DFT results

1. tetragonal Ir₂Zn₂B (P4/mbm, #127): GGA-PBEsol density 13.27 g/cm³, energy above competing phases 56 meV/atom, states at Fermi level 0.40 per eV per atom
2. hexagonal ordered WSe₁.₅S₀.₅ (P6̄m2, #187), absolute temperature 300 K: r2SCAN+rVV10 median speed (heat carriers along the worst direction) 1.3 km/s, median lifetime (heat carriers along the worst direction) 140 ps
3. monoclinic Cs₃BP₂ (C2/c, #15): r²SCAN density 3.50 g/cm³, energy above competing phases -146 meV/atom, cohesive energy 3.08 eV/atom; vs lab value: Cs3BP2 (monoclinic): density 3.548 g/cm³ (single crystal, X-ray density)
4. triclinic C₁₃H₈BrClFNO (P1̄, #2): r2SCAN+rVV10 bulk over shear modulus 2.33, longitudinal sound speed 3.14 km/s, transverse sound speed 1.64 km/s, mean sound speed 1.84 km/s, Debye temperature 244 K, minimum lattice thermal conductivity 0.71 W/(m K)
5. KU(PO4)2 (R-3): r2SCAN+U sizes of spin moments (with spin-orbit coupling, U) 0.85 μB, net spin moment (with spin-orbit coupling) 0.94 μB per formula unit
6. hexagonal GaZr₄N₂S (P6̄m2, #187): r²SCAN formation energy -1.5 eV per atom
7. trigonal SnMn₂S₆ (P3̄m1, #164): r²SCAN (remark: doubtful: it includes the strain energy of another functional's geometry) formation energy -0.7 eV per atom
8. cubic Ba₂CaSeO₆ (Fm3̄m, #225): HSE formation energy -2.2 eV per atom
9. Na2InNiF8 (P2/m), on the lattice of Ag2InNiF8: rev-vdW-DF2 largest spin moment on one atom 0.799 μB
10. monoclinic manganese selenite (MnSeO₃) (P2₁/c, #14): r2SCAN+U and HSE06 highest polar longitudinal frequency 890 cm-1
11. C15H17NO2 (P-1): r2SCAN+rVV10 calculated least direct gap 3.46 eV
12. hexagonal YCo₃GeB (P6/mmm, #191): r²SCAN mean Bader charge (Y) 1.67 e, mean Bader charge (Co) -0.31 e, mean Bader charge (Ge) -0.31 e, mean Bader charge (B) -0.44 e
13. monoclinic ordered In₀.₂₅Ga₀.₂₅Al₀.₅P₀.₅Sb₀.₅ (P2, #3): HSE mean distance from P to its 4 nearest neighbours 2.474 Å
14. rhombohedral C₆H₁₂PN₃S (R3m, #160): r2SCAN+rVV10 formation energy -0.1 eV per atom
15. Fd-3m ZnCr2O4(100) on Fm-3m GeTe(100): r2SCAN+rVV10 with HSE06 band edges valence offset (film less substrate) -2.26 eV, conduction offset (film less substrate) 1.72 eV
16. Mo2Ga2C (P63/mmc): r²SCAN bulk modulus 166 GPa; vs lab value: bulk modulus 139 GPa (synchrotron X-ray diffraction in a diamond anvil cell)
17. tetragonal C₁₂H₁₆AgBF₄N₄O₂ (P4̄, #81): r2SCAN+rVV10 electrons per atom (filled shells, Ag 4d) 9.8, band centre from the valence band top (filled shells, Ag 4d) -1.03 eV, electrons per atom (filled shells, B 2p) 0.8, band centre from the valence band top (filled shells, B 2p) -6.08 eV, electrons per atom (filled shells, C 2p) 2.7, band centre from the valence band top (filled shells, C 2p) -4.98 eV
18. W3MoS8 (P-6m2), S 2p core level, reference: 2H-TaS2, in space group 194: r²SCAN binding energy from the valence band top 162.05 eV, binding energy shift 1.24 eV, initial state part of the shift 0.91 eV, screening part of the shift 0.33 eV
19. trigonal yttrium oxyfluoride, Mg_Y, growth conditions giving the lowest defect formation energy: r2SCAN with HSE06 band edges formation energy with Fermi level at valence band top (charge +2) 0.12 eV, formation energy with Fermi level at valence band top (charge +1) 0.87 eV, formation energy with Fermi level at valence band top (charge 0) 2.72 eV, formation energy with Fermi level at valence band top (charge -1) 3.96 eV
20. orthorhombic Sc₆IrAu₅ (Cmmm, #65): r²SCAN plasma frequency 4.77 eV, rms Fermi velocity 5.24 ×10⁵ m/s, resistivity times mean free path 12.1 ×10⁻¹⁶ Ω m², lowest plasma frequency 4.22 eV, highest plasma frequency 5.47 eV, resistivity times mean free path along best axis 9.90 ×10⁻¹⁶ Ω m²
21. rhombohedral TlZnGaO₄ (R3m, #160): r²SCAN volume 12 Å³ per atom
22. film of amorphous Sr₀.₇Ga₀.₃O₁.₁₅ on GaN: dielectric-dependent PBE0 (remark: a learned potential made the glass) calculated insulator gap 4.998 eV
23. orthorhombic ordered SrRu₂SiAs₀.₅P₀.₅ (Amm2, #38): r²SCAN mean distance from As to its 4 nearest neighbours 2.437 Å
24. anatase titanium dioxide (I4₁/amd, #141): r²SCAN highest polar longitudinal frequency 860 cm-1